Computed values

| Formula | Symmetry | Case | expt. | Method | Remark | Result |
|---|---|---|---|---|---|---|
| wurtzite boron phosphide | - | +1% biaxial strain in the (0001) plane | unstrained BP (zinc blende, F-43m): highest zone-centre phonon 794 cm⁻¹ (300 K, Raman scattering) | PET-OMAD-S (machine-learned potential) | without LO-TO splitting | top optical phonon 769 cm⁻¹ |
| N2TaTi2W | P4mm, no. 99 | - | - | PET-OMat-S (machine-learned potential) | - | lowest optical phonon at the zone centre (negative if imaginary) 74.00 cm⁻¹ |
| GaN3ScY | P3m1, no. 156 | - | - | r2SCAN | - | static permittivity 50.1 |
| B2 AuYb | - | - | volume 22.62 Å³/atom (diffraction) | r2SCAN | - | volume 22.6 Å³ per atom |